Hg2ZnTe3 (space group Cc) (at 300 kelvin) was studied in r2SCAN+rVV10, where its median mean free path of heat-carrying phonons equals 34 nm, its median speed of heat-carrying phonons equals 1.4 km/s and its median τ of heat-carrying phonons equals 28 ps. Within PBEsol, a (010)-oriented surface of SrLaAuSTe2 (space group Cmcm) (21.6 Å thick film) is found to have a surface electron affinity χ of 2.99 eV. Within r2SCAN with spin–orbit coupling, PbZr3O4F6 (space group Fm-3m) is found to have a SOC-induced valence-band spin splitting of 0.00 meV, a valence-band linear Rashba/Dresselhaus spin-splitting coefficient of 0.00 eV Å, a conduction-band spin splitting of 0.00 meV and a spin-splitting coefficient α_CB of 0.00 eV Å. Within HSE06, Na3LiZnRuO6 (space group C2) is found to have a calculated electronic band gap of 0.51 eV. Within r²SCAN, LaTa4Ge2 (space group Cmmm) is found to have a main component V_zz of the EFG tensor at La of -6.70 ×10²¹ V/m², a quadrupole asymmetry parameter for lanthanum of 0.39, a magnitude of C_Q(La) of 33.4 MHz, a highest La NQR frequency of 7.05 MHz, a main component V_zz of the EFG tensor at Ge of 8.66 ×10²¹ V/m² and a quadrupole asymmetry parameter for germanium of 0.17. Rh2TaSi (space group Cmcm) was studied in r²SCAN, where its formation energy per atom equals -0.77 eV atom⁻¹. Within r²SCAN, X1-Lu2SiO5 is found to have a volume of 12.1 Å³/atom. Experiment gives it a volume of 12.04 Å³/atom (diffraction). Within r²SCAN, K3Ta3Si2O13 (space group P-62m) is found to have a most intense Raman peak of 962 cm-1, a percentage share of the strongest Raman line in the spectrum's area of 16, a Raman efficiency of the strongest peak of 44 ×10⁻⁹ per cm per sr, a Raman efficiency (total) of 280 ×10⁻⁹ per cm per sr and a directionally averaged high-frequency permittivity of 3.74. Within r2SCAN+U, Ba3NiTa2O9 (space group P-3m1) (at 300 K) is found to have a lattice heat conductivity of 6.1 W/(m·K), a phonon thermal conductivity of the isotopically pure crystal of 6.1 W/(m·K), a κ_L at 100 nm grain size of 4.3 W/(m·K), a lattice thermal diffusivity of 2.4 mm²/s, a C_V of 2.48 MJ/(m³ K) and an anharmonic phonon linewidth as a percentage of phonon frequency (weighted by heat capacity) of 1.6. NbOF3 (space group Cmcm) was studied in HSE06, where its high-frequency relative permittivity equals 3.21, its refractive index (RI) equals 1.79, its double refraction equals 0.311, its normal-incidence reflectance below the band gap equals 0.081 and its electronic dipole polarizability equals 6.49 Å³ per formula unit. ordered Hg0.5Cd0.5Se (space group Cm) was studied in HSE06 with spin–orbit coupling, where its smallest eigenvalue of the σ/τ tensor at zero doping and 300 K equals 3.4e-05 ×10¹⁸ per Ω m s, its smallest eigenvalue of the σ/τ tensor at zero doping and 600 K equals 0.018 ×10¹⁸ per Ω m s and its smallest eigenvalue of the σ/τ tensor at zero doping and 900 K equals 0.19 ×10¹⁸ per Ω m s. Within r²SCAN, La3Pt5Zn6 (space group Pmmn) is found to have a density of electronic states at ε_F of 0.54 per eV per atom. C11H12Cl2 (space group P-1) was studied in r2SCAN+rVV10, where its elastic stiffness constant C45 equals 0.5 GPa, its elastic stiffness constant C46 equals -1.8 GPa and its elastic stiffness constant C56 equals -0.9 GPa. CsLiCu2Br4 (space group I222) (+1% strain along [100], no Poisson relaxation) was studied in r²SCAN, where its lowest zone-center optical phonon frequency (negative if imaginary) equals 15.74 cm-1, its direction-averaged optical dielectric constant equals 2.991 and its polarization-averaged long-wavelength refractive index equals 1.730. Mg on Sc's site in Sc2In4O9 (space group P-3c1) was studied in r2SCAN with HSE06 band edges (remark: further charges may be stable), where its ε(0/1-) − E_v equals 0.89 eV and its E_c − ε(0/1-) equals 3.12 eV. V6Rh12Zn (space group R-3) was studied in r²SCAN, where its magnitude of C_Q(Zn) equals 2.55 MHz and its highest Zn NQR frequency equals 0.765 MHz. Within r²SCAN, 4H-SiC (0001) contacted by TaPt2 is found to have a specific interface energy γ_i of 1.48 J m⁻². Within r2SCAN+rVV10, RbTaCl6 (space group R-3m) is found to have an average net Bader charge per Rb atom of 0.90 e, an average net Bader charge per Ta atom of 2.63 e and an average net Bader charge per Cl atom of -0.59 e. A (102)-oriented surface of Sc2CoIn (space group P4/mmm) (Sc-terminated, with CoIn beneath) was studied in r²SCAN, where its sphere-integrated magnetisation of the outermost cobalt atoms equals 1.18 Bohr magnetons. Within optB88-vdW, RuF2Br2 (space group Cmmm) (remark: not the ground state) is found to have a formation energy per atom of -1.45 eV atom⁻¹. iron pyrite (FeS2) (single point on the r2SCAN geometry) was studied in r2SCAN with spin-orbit coupling, where its calculated electronic band gap equals 0.91 eV. Within r²SCAN, Y2Fe2Ni15 (space group R-3m) is found to have a net spin moment of 0.70 μ_B/atom. PdSe6Br2 (space group P-1) was studied in r2SCAN and r2SCAN+rVV10, where its ε(0) equals 9.8. Within PBEsol, TiTa2Sb (space group P4_2/mmc) is found to have a lowest zone-center optical phonon frequency (negative if imaginary) of 72.35 cm-1. CaIr6Ga12 (space group R-3m) was studied in r²SCAN, where its formation energy per atom equals -0.47 eV atom⁻¹. Within r²SCAN, CaAuZnGa2 (space group Imm2) is found to have an elastic stiffness constant C44 of 27.7 GPa, an elastic stiffness constant C55 of 29.3 GPa and an elastic stiffness constant C66 of 26.0 GPa. MgHg3SeTe3 (space group R3m) was studied in LDA, where its volume equals 32.2 Å³/atom. InHf4S8 (space group R-3m) was studied in r2SCAN+rVV10, where its G equals 23.1 GPa, its E equals 53.6 GPa, its Poisson's ratio ν equals 0.16, its theoretical density equals 5.46 g/cm³, its bulk modulus B equals 17.4 GPa and its universal elastic anisotropy index equals 5.2. Within r2SCAN+U shifted to the HSE06 gap, Rb3Sr2UO6 (space group C2/m) is found to have a direct absorption onset at α = 1 μm⁻¹ of 4.01 eV, a calculated absorption onset energy minus bandgap of 0.35 eV, a direct absorption onset at α = 10 μm⁻¹ of 5.55 eV, a 589 nm absorption coefficient due to k-conserving transitions of 0.00 per μm and an ideal PCE at 0.5 μm absorber thickness (direct transitions only) of 0.1 %. Within r2SCAN+rVV10, Im-3m Ra(100) on Fdd2 Sr3As4(110) (remark: this method failed a lab check: work of separation) is found to have an ideal work of separation (W_sep) of 1.06 J m⁻². Within PBEsol, Sc5Y3N8 (space group R-3m) (remark: without LO-TO splitting) is found to have a highest-frequency Γ mode without LO–TO splitting of 608 cm-1. Within r2SCAN+rVV10, ZnHPO4·H2O (space group P-1) is found to have a volume of 9.3 Å³/atom.